When B20 PdGa is calculated with DFT (r2SCAN), the volume is 14.8 Å³ per atom. Experimentally, PdGa (P213) has a volume of 14.68 Å³/atom (295 K, diffraction).
When CaCrIn5 [P4/mmm] is calculated with DFT (r2SCAN), the states at the Fermi level per eV per atom of its element (Ca 3d) is 0.31, the states at the Fermi level per eV per atom of its element (Cr 3d) is 0.43, the states at the Fermi level per eV per atom of its element (In 5s) is 0.069 and the states at the Fermi level per eV per atom of its element (In 5p) is 0.27.
When InGaZnO4 [R3m] is calculated with DFT (r2SCAN), the static permittivity is 10.6.
We ran r²SCAN+rVV10 with HSE06 band edges on Pd(111) on ZnF2(110) (rutile structure) and found that its electron barrier is 1.85 eV.
We ran DFT (r2SCAN) on CaCo3Si2 [Imma] and found that its energy of formation is -0.40 eV per atom.
When an amorphous Ga0.7In0.3O1.09N0.27/GaN stack is calculated with r²SCAN with hybrid band edges (remark: a learned potential made the glass; this method failed a lab check: barrier for electrons), the electron barrier is -0.729 eV.
When LiCoGa5 [P4/mmm] is calculated with DFT (r2SCAN), the interband ε2 (0.5 eV) is 85, the interband ε2 (0.75 eV) is 31, the interband ε2 (1 eV) is 24, the interband ε2 (1.25 eV) is 33, the interband ε2 (1.5 eV) is 42 and the interband ε2 (2 eV) is 28.
We ran DFT (r2SCAN) on CaMg2Ag [Cmcm] and found that its reflectance (450 nm) is 77 %, its reflectance (550 nm) is 67 %, its reflectance (633 nm) is 68 % and its reflectance (650 nm) is 70 %.
We ran DFT (r2SCAN) on SrPt3P [Cmcm] and found that its states at the Fermi level is 0.45 per eV per atom.
When Si57H43 glass (mass density 1.706 g cm⁻³) is calculated with r²SCAN+rVV10 (remark: a learned potential made the glass), the Cahill-Pohl minimum thermal conductivity at 300 K is 0.93 W/(m K), the Cahill-Pohl minimum thermal conductivity at high temperature is 1.0 W/(m K), the longitudinal speed of sound is 5.52 km/s and the transverse speed of sound is 3.21 km/s.
When GaBiS2 [P2/c] (on the lattice of AlBiS2) is calculated with hybrid DFT (HSE06), the calculated band gap is 0.00 eV.
We ran r²SCAN+rVV10 with the gap of HSE06, with independent particles on Bi4GeTe7 [P-3m1] and found that its highest principal long-wave refractive index is 5.34 and its energy of the single oscillator that stands for its dispersion is 2.1 eV.
We ran DFT (r2SCAN) on Sc3Ni7Zn2 [R-3m] and found that its interband ε2 (0.5 eV) is 129, its interband ε2 (0.75 eV) is 82, its interband ε2 (1 eV) is 49, its interband ε2 (1.25 eV) is 36, its interband ε2 (1.5 eV) is 35 and its interband ε2 (2 eV) is 17.
We ran r²SCAN+rVV10 on Na3P3O9·6H2O [P-1] and found that its energy above hull is 27 meV/atom, its cohesive energy is 4.26 eV/atom and its density is 2.04 g/cm³. Experimentally, NaH2PO4H2O (orthorhombic, Pna21) has a density of 2.04 g/cm³.
We ran DFT (r2SCAN) on HfNb3Zn8 [P3m1] and found that its mean Bader basin volume (Hf) is 15.4 Å³, its mean Bader basin volume (Nb) is 17.1 Å³ and its mean Bader basin volume (Zn) is 14.3 Å³.
When ZnHgSeTe [P3m1] is calculated with Stillinger-Weber (force field), the lowest optical phonon at the zone centre (negative if imaginary) is 28.39 cm⁻¹.
We ran r²SCAN+rVV10 on KSrBi [Pnma] and found that its hole mass (along a) is 1.3 m_e, its hole mass (along b) is 3.7 m_e and its hole mass (along c) is 4.3 m_e.
When LiAl(SeO4)2 [C2/m] is calculated with DFT (r2SCAN), the energy above hull is 10 meV/atom, the cohesive energy is 4.20 eV/atom and the density is 3.83 g/cm³.
When 121Sb Mössbauer spectroscopy of ordered InSb0.125As0.875 [F-43m] is calculated with r²SCAN+rVV10, the isomer shift against InSb (Sb) is 0.80 mm/s and the quadrupole coupling (Sb) is 0.00 mm/s.
We ran r²SCAN+D3(BJ) on Sn2Pt3S2Se8 [P3m1] and found that its density of states within about 0.4 eV of the Fermi level is 0.115 states/eV per atom.
When NdCoGa [Pnma] is calculated with DFT (r2SCAN) (remark: 4f moments left out), the log moment slope with log volume is 1.28 and the hydrostatic bulk modulus is 70.1 GPa.
When Ca4SnAs [P4/mmm] is calculated with DFT (LDA), the volume is 29.2 Å³ per atom.
When Mg30ZnNiO32 [P4/mmm] is calculated with r²SCAN+U, the electron mass (along c) is 10 m_e.
When Ta3Ru4Cu [Pmmm] is calculated with DFT (r2SCAN), the volume is 15.0 Å³ per atom.